Computed values

Task: estimate the r²SCAN+U result for HfV3O9 (space group Cc).
Answer: cell volume per atom 16.8 Å³/atom

Task: estimate the GGA-PBEsol result for BaCaSnBi (space group Pmmm).
Answer: cell volume per atom 32.3 Å³/atom

Task: estimate the GGA-PBEsol result for RuCo2Ni2Si10 (space group R3m) (-2.4% biaxial strain in the (0001) plane).
Answer: cell volume per atom 12.7 Å³/atom

Q: What does r²SCAN give for CTeY$_{2}$ (space group R-3m)?
A: The cell volume per atom is 22.4 Å³/atom.

Task: estimate the DFT-LDA result for HgCd4Se4Te (space group Imm2).
Answer: cell volume per atom 28.8 Å³/atom

Measurements on ThS2 (Pnma) find a volume of 22.25 Å³/atom (diffraction).
Task: estimate the r²SCAN result for PbCl2-type thorium disulfide.
Answer: cell volume per atom 22.6 Å³/atom

Task: estimate the r²SCAN+SOC result for AuCu$_{2}$Hf$_{3}$In$_{3}$Pd$_{3}$ (space group Imm2).
Answer: cell volume per atom 17.3 Å³/atom

Q: What does r²SCAN give for BaCo$_{2}$Ge$_{2}$ (space group I4/mmm)?
A: The cell volume per atom is 19.6 Å³/atom.

Task: estimate the r²SCAN+rVV10 result for In4Se5 (space group C2).
Answer: cell volume per atom 27.6 Å³/atom

Q: What does MACE-MPA-0 (machine-learned potential) give for ClIO$_{4}$Pb$_{2}$Sb$_{2}$ (space group Amm2)?
A: The cell volume per atom is 21.5 Å³/atom.

Q: What does r²SCAN give for InW$_{3}$ (space group P4/nmm)?
A: The cell volume per atom is 18.4 Å³/atom.

Task: estimate the HSEsol result for orthorhombic copper zinc silicon selenide.
Answer: cell volume per atom 20.8 Å³/atom

Q: What does GGA-PBEsol give for Bi$_{3}$Cd$_{3}$GaIn$_{2}$S$_{3}$ (space group Cm)?
A: The cell volume per atom is 30.1 Å³/atom.

Q: What does r²SCAN give for Ba$_{4}$CoCuO$_{6}$ (space group C2/m)?
A: The cell volume per atom is 17.4 Å³/atom.

Q: What does r²SCAN give for NiPd$_{4}$ (space group Immm)?
A: The cell volume per atom is 14.3 Å³/atom.

Q: What does HSE give for Hg$_{2}$MgSSe$_{4}$TeZn$_{3}$ (space group Cm) (2/2 superlattice)?
A: The cell volume per atom is 26.0 Å³/atom.

Q: What does PET-OMat-S (machine-learned potential) give for CeFeGe2 (space group Cmcm)?
A: The cell volume per atom is 18.5 Å³/atom.

Q: What does r²SCAN give for FeSiB (space group C2/m)?
A: The cell volume per atom is 10.0 Å³/atom.

Q: What does r²SCAN+U give for Mg$_{2}$O$_{6}$W (space group C2/c)?
A: The cell volume per atom is 11.5 Å³/atom.

Task: estimate the r²SCAN+U result for Cd$_{2}$CrGa$_{3}$O$_{8}$ (space group R-3m).
Answer: cell volume per atom 11.4 Å³/atom

Q: What does HSEsol give for Cs$_{3}$Sm$_{7}$Te$_{12}$ (space group Pmn2$_{1}$)?
A: The cell volume per atom is 39.1 Å³/atom.

Q: What does r²SCAN+U give for I$_{6}$KNa$_{2}$Pu (space group R3)?
A: The cell volume per atom is 42.8 Å³/atom.

Task: estimate the rVV10 result for SSe$_{6}$Sn$_{4}$Te (space group P3m1).
Answer: cell volume per atom 27.3 Å³/atom

Q: What does r²SCAN+rVV10 give for Bi$_{2}$HgSn (space group P4/mmm)?
A: The cell volume per atom is 28.2 Å³/atom.